DFT results

r2SCAN+rVV10 shifted to the HSE06 gap gives Ca2MgBiSb in Cmc21, #36 a n (E ∥ a, λ = 589 nm) of 4.08, a refractive index nb at 589 nm of 4.27 and a refractive index along the c axis at 589 nm of 3.94.

r2SCAN+rVV10 shifted to the HSE06 gap gives C19H19NO in Cc, #9 an index of refraction at 589 nm along a principal axis tilted 27° from a of 1.69, a RI at 589 nm (20° from the c axis) of 1.80 and a refractive index nb at 589 nm of 1.86.

r2SCAN shifted to the HSE06 gap predicts that Ba2MnN3 in Cmce, #64 has a n (E ∥ a, λ = 589 nm) of 3.02, a refractive index nb at 589 nm of 2.94 and a refractive index along the c axis at 589 nm of 3.23.

r2SCAN shifted to the HSE06 gap predicts that Zn2(SeO4)(TeO3) in P21, #4 has a refractive index nb at 589 nm of 1.88, a RI at 589 nm (17° from the c axis) of 1.88 and an index of refraction at 589 nm along a principal axis tilted 28° from a of 1.91.

r2SCAN shifted to the HSE06 gap + spin-orbit coupling predicts that AgMgIrF6 in P-31c has a RI at 589 nm (polarization ⊥ c) of 1.62 and a refractive index along the c axis at 589 nm of 1.60.

r2SCAN shifted to the HSE06 gap gives AcOBr in P4/nmm, #129 a RI at 589 nm (polarization ⊥ c) of 2.04 and a refractive index along the c axis at 589 nm of 2.01.

r2SCAN shifted to the HSE06 gap predicts that CaY2PdO6 in P21/c, #14 has a refractive index n for 589 nm light polarised normal to (001) of 2.24, a n (E ∥ a, λ = 589 nm) of 2.25 and a refractive index nb at 589 nm of 2.28.

r2SCAN+rVV10 shifted to the HSE06 gap gives KNa2PSe4 in P-421c, #114 a RI at 589 nm (polarization ⊥ c) of 2.30 and a refractive index along the c axis at 589 nm of 2.25.

r2SCAN+U+rVV10 shifted to the HSE06 gap predicts that InTi2Br8 in C2/m, #12 has an index of refraction at 589 nm along a principal axis tilted 33° from a of 1.03, a refractive index nb at 589 nm of 1.99 and a RI at 589 nm (39° from the c axis) of 2.30.

r2SCAN shifted to the HSE06 gap predicts that Mg5ZnN4 in Pmmn, #59 has a n (E ∥ a, λ = 589 nm) of 2.41, a refractive index nb at 589 nm of 2.43 and a refractive index along the c axis at 589 nm of 2.32.

r2SCAN+rVV10 shifted to the HSE06 gap gives Na2PrErTe4 in P2/m, #10 a refractive index n for 589 nm light polarised normal to (001) of 2.79, a refractive index nb at 589 nm of 3.13 and a n (E ∥ a, λ = 589 nm) of 3.14.

r2SCAN+U shifted to the HSE06 gap predicts that Co2PdRhO6 in R3, #146 has a RI at 589 nm (polarization ⊥ c) of 4.69 and a refractive index along the c axis at 589 nm of 5.96.

r2SCAN+rVV10 shifted to the HSE06 gap predicts that CuZnBr3 in C2/m, #12 has a RI at 589 nm (32° from the c axis) of 1.95, an index of refraction at 589 nm along a principal axis tilted 38° from a of 2.01 and a refractive index nb at 589 nm of 2.02.

r2SCAN shifted to the HSE06 gap gives Fr2Cu2F7 in C2/m, #12 a refractive index at 589 nm normal to the bc plane of 0.33, a refractive index along the c axis at 589 nm of 1.59 and a refractive index nb at 589 nm of 1.89.

r2SCAN shifted to the HSE06 gap + spin-orbit coupling gives Rb3Ca2I2Cl5 in I4/mmm, #139 a RI at 589 nm (polarization ⊥ c) of 1.72 and a refractive index along the c axis at 589 nm of 1.75.

r2SCAN+rVV10 shifted to the HSE06 gap gives Ba2ZrOSe3 in Immm a n (E ∥ a, λ = 589 nm) of 2.49, a refractive index nb at 589 nm of 2.97 and a refractive index along the c axis at 589 nm of 2.85.

r2SCAN+U shifted to the HSE06 gap predicts that Ba3CeV2O9 in C2, #5 has a refractive index nb at 589 nm of 2.30, a RI at 589 nm (42° from the c axis) of 2.34 and an index of refraction at 589 nm along a principal axis tilted 42° from a of 2.43.

r2SCAN+rVV10 shifted to the HSE06 gap gives Li2ZnAt4 in I-42m, #121 a RI at 589 nm (polarization ⊥ c) of 2.18 and a refractive index along the c axis at 589 nm of 2.17.

r2SCAN+rVV10 shifted to the HSE06 gap predicts that Tl3InO3 in P21/m, #11 has an index of refraction at 589 nm along a principal axis tilted 42° from a of 3.07, a RI at 589 nm (43° from the c axis) of 3.29 and a refractive index nb at 589 nm of 3.63.

r2SCAN+rVV10 shifted to the HSE06 gap gives C6H22Cl7N4Rh in C2/c, #15 an index of refraction at 589 nm along a principal axis tilted 8° from a of 1.77, a refractive index nb at 589 nm of 1.77 and a refractive index (589 nm, nearly ⊥ ab plane) of 1.79.

r2SCAN+U shifted to the HSE06 gap gives CrVO3 in C2 a refractive index nb at 589 nm of 2.40, a refractive index at 589 nm normal to the bc plane of 2.44 and a refractive index along the c axis at 589 nm of 2.52.

Measurements on Li2SO4 (P21/c) find a refractive index of 1.465 (at 589 nm, sodium D line). Measurements on Li2SO4 (monoclinic, P21/c) find a refractive index of 1.465 (at 589 nm, 298 K). r2SCAN shifted to the HSE06 gap gives Li2SO4 in Cmcm a n (E ∥ a, λ = 589 nm) of 1.61, a refractive index nb at 589 nm of 1.62 and a refractive index along the c axis at 589 nm of 1.61.

r2SCAN+rVV10 shifted to the HSE06 gap gives Al2AmBr8 in P2/c, #13 an index of refraction at 589 nm along a principal axis tilted 5° from a of 1.84, a refractive index (589 nm, nearly ⊥ ab plane) of 1.87 and a refractive index nb at 589 nm of 1.88.

r2SCAN shifted to the HSE06 gap predicts that Gd2HfS5 in Pnma has a n (E ∥ a, λ = 589 nm) of 3.02, a refractive index nb at 589 nm of 3.08 and a refractive index along the c axis at 589 nm of 3.02.